Calculated properties

| Formula | Symmetry | Case | measured | Theory | Calculated min. direct gap [eV] |
|---|---|---|---|---|---|
| chalcopyrite InLiTe₂ | - | ε_biax = +4.5% in the (001) plane | unstrained InLiTe2 (tetragonal, I-42d): band gap 1.5 eV (direct) | DFT (PBE) | 1.318 |
| stishovite (SiO₂) | P4₂/mnm | -3.6% axial strain in the [110] direction | unstrained SiO2 (P42/mnm): optical gap 8.75 eV (single crystal, 290 K, optical absorption threshold) | GW (G0W0@PBE) | 8.426 |
| 3C-SiC | F-43m | at 4 GPa | SiC (cubic, F-43m) at ambient pressure: smallest direct gap 6.0 eV (300 K) | HSE06@PBE | 5.788 |
| ScIn₂N₃ | P3̄m1 | - | - | DFT (PBE) | 1.004 |
| orthorhombic PbCsBr₃ | Pnma | +2% axial strain in the [100] direction | - | HSEsol | 3.786 |
| WMoNa₄O₈ | F4̄3m | - | - | DFT (PBEsol) | 4.582 |
| zinc-blende ZnTe | - | - | band gap 2.26 eV (bulk) | GW (G0W0@PBEsol) | 2.235 |
| TiSiC2 | R3m | -1% biaxial strain in the (0001) plane | - | DFT (PBEsol) | 1.342 |